When the potassium beryllium arsenide KBeAs [P6̄m2] is calculated with DFT-r2SCAN, the E_form is -0.53 eV per atom.

We ran DFT-r2SCAN on the manganese palladium platinum oxide MnPdPtO₆ [P3̄1c] and found that its bulk modulus B0 is 226 GPa.

When the sodium manganese oxide NaMnO₂ [P1̄] is calculated with TASK, the calculated VBM–CBM gap is 2.00 eV.

When kesterite-type Cu₂ZnSnSe₄ (+1% isotropic strain within the (001) plane) is calculated with DFT (LDA), the calculated VBM–CBM gap is 0.00 eV. When unstrained Cu2ZnSnSe4 (tetragonal, I-4) is measured, the band gap is 1.0 eV.

We ran r²SCAN+rVV10 on intermetallic Ru₄ZnGa₂Sn [P4/mmm] and found that its mean atomic volume is 14.1 Å3/atom.

When p-type carriers in potassium lead chromium oxide K₂PbCr₂O₈ [R3̄m] is calculated with r²SCAN + SOC (remark: The holes are so heavy that they may hop rather than move in bands, which the calculation assumes), the 600 K Seebeck coefficient when doped to 1e+18 carriers per cubic centimeter is 819 μV/K, the 600 K Seebeck coefficient when doped to 1e+19 carriers per cubic centimeter is 621 μV/K, the 600 K Seebeck coefficient when doped to 1e+20 carriers per cubic centimeter is 422 μV/K and the 600 K Seebeck coefficient when doped to 1e+21 carriers per cubic centimeter is 220 μV/K.

When the (101̄0) surface plane of ruthenium boride RuB [P6₃/mmc] (12.3 Å thick film) is calculated with DFT-HSE06 (remark: doubtful: it includes the strain energy of another functional's geometry), the surface energy γ is 2.40 J/m^2.

When the yttrium cobalt sulfide Y₆CoS₅ [C2/m] is calculated with DFT-r2SCAN, the saturation magnetisation μ_0M_s is 0.045 T and the electron spin polarisation at εF is -100 %.

We ran DFT-r2SCAN on intermetallic HfTaV₄ [P4/mmm] and found that its magnetization M is 0.00 μB/atom.

We ran DFT-HSE06 on NaAlBiH [P63mc] and found that its lowest ω_opt(Γ) (< 0 if imaginary) is 30.19 cm^-1.

When antifluorite Mg₂Si is calculated with DFT-r2SCAN, the bulk modulus B0 is 58 GPa. Experimentally, it has a bulk modulus of 55 GPa.

We ran PBEsol+DMFT on WCoCuAl [P4mm] and found that its largest persistent d-electron local moment in the paramagnet is 0.213 μB and its largest equal-time local magnetic moment of any d shell is 1.373 μB.

When Ba2LaMnTe5 [Cmc21] is calculated with DFT-HSE06, the calculated VBM–CBM gap is 0.72 eV.

We ran r²SCAN+rVV10 on C₂H₄LiO₅P [P2₁/c] and found that its energy separation ΔE to the next valence band is 0.00 eV.

We ran DFT-r2SCAN on the platinum indium silicide Pt₂InSi₂ [C2/m] and found that its mean ε2 over 800–2500 nm (interband only, no Drude term) is 18.

When Ti₆IrPt₆Ge₂As₅ [P1] is calculated with DFT-r2SCAN, the E_form is -0.91 eV per atom.